First-principles data

hexagonal PZr (space group P6<sub>3</sub>/mmc, no. 194) was studied in r2SCAN, where its electrical resistivity due to phonon scattering at 300 K in the direction of highest conductivity, calculated with r²SCAN equals 25.46 μΩ-cm, its ρ<sub>max</sub>/ρ<sub>min</sub> over crystal directions in r2SCAN equals 1.74, its ρ<sub>ph</sub>(77 K) from Ziman's formula with r2SCAN equals 3.49 μΩ-cm, its temperature coefficient of the phonon-limited resistivity at 300 K in r2SCAN equals 0.39 % per K, its τ<sub>Drude</sub> (300 K, r2SCAN) equals 16.0 fs and its r2SCAN plasma frequency equals 3.21 eV. HgMo<sub>6</sub>S<sub>6</sub>Se<sub>2</sub> (space group R-3, no. 148) was studied in r2SCAN, where its formation enthalpy equals -0.67 eV/atom. Within PBEsol+DMFT at 600 K with a fixed double counting, paramagnetic, CoFeSe<sub>4</sub> (space group P2/m, no. 10) (double counting: fixed, kelvin: 600) is found to have a calculated paramagnetic-phase band gap from dynamical mean-field theory of 0.0 eV, a DMFT mass enhancement of 2.0, a linear specific-heat coefficient γ (DMFT, per f.u.) of 19.2 mJ/(mol K²), a largest persistent on-site moment along one axis in the paramagnetic DMFT solution of 0.7 μB and a maximum root-mean-square z component of the instantaneous local moment in DMFT of 1.58 μB. Within r2SCAN, GeReTi (space group P4/nmm, no. 129) is found to have a calculated density of 10.69 g/cm^3, a decomposition energy (negative if stable) of 228 meV per atom, an E<sub>coh</sub> of 5.66 eV/atom and a total DOS at the Fermi energy of 1.01 per eV per atom. Within PBEsol, S<sub>2</sub>Sb<sub>2</sub>Se (space group P2<sub>1</sub>/m, no. 11) is found to have a net magnetization of 0.00 μB per atom. Within PBEsol, for the best-conducting or the mean polarisation, AlNa<sub>2</sub>O<sub>2</sub> (space group R-3m, no. 166) (wavelength: 633, thickness: 10) is found to have an energy of the lowest-lying plasmon mode for the most conducting or the mean polarization of 2.70 eV and a photon energy at which the imaginary part of the interband dielectric function reaches 1 (highest-conductivity polarization or polarization average) of 7.23 eV. Within r2SCAN, NiFe2CrO6 (space group R3) is found to have a net magnetization of 0.00 μB per atom. Within r2SCAN, cubic CZr (at 6 GPa) is found to have a mean atomic volume of 12.8 Å³ per atom. When CZr (Fm-3m) at ambient pressure is measured, the volume is 12.98 Å³/atom (298 K, diffraction). SnS with 10% SnSe, doped with 10^18.55 cm⁻³ K, grown at 400 °C with anion share 1 and 10^−1.5 bar of hydrogen, annealed at 400 °C was studied in r2SCAN (remark: hydrogen from H2 or its compound with the anion, whichever gives it the lower chemical potential; an upper limit), where its log₁₀(compensating charge density/cm⁻³) equals 12. Within r2SCAN, Cs<sub>2</sub>F<sub>6</sub>Pd (space group Fm-3m, no. 225) is found to have a maximum phonon frequency ω<sub>max</sub> at the Gamma point (no NAC) of 587 cm-1, a position of the strongest Raman peak of 220 cm-1, a Raman scattering efficiency of the strongest peak above 50 cm⁻¹ of 114.5 10⁻⁹ per cm and steradian, a total Raman dS/dΩ (non-LO modes with ω > 50 cm⁻¹) of 274.3 10⁻⁹ per cm and steradian and an integrated intensity of the dominant Raman line normalised to the sum over all lines above 50 cm⁻¹ (LO lines excluded) of 42 %. Within PBEsol, ordered AlAs<sub>0.5</sub>Sb<sub>0.5</sub> (space group P-4m2, no. 115) (under uniaxial strain of -1.2% in the [001] direction) is found to have a mean atomic volume of 25.9 Å³ per atom. O<sub>2</sub>Si (space group I-42d, no. 122) was studied in r2SCAN, where its calculated density equals 2.23 g/cm^3, its decomposition energy (negative if stable) equals 6 meV per atom and its E<sub>coh</sub> equals 6.47 eV/atom. In experiments on O2Si (amorphous, fused silica), the density is 2.21 g/cm³ (298 K). In experiments on O2Si (phase not stated), the cohesive energy is 445.8 kcal/mol (atomization enthalpy of polymeric solid).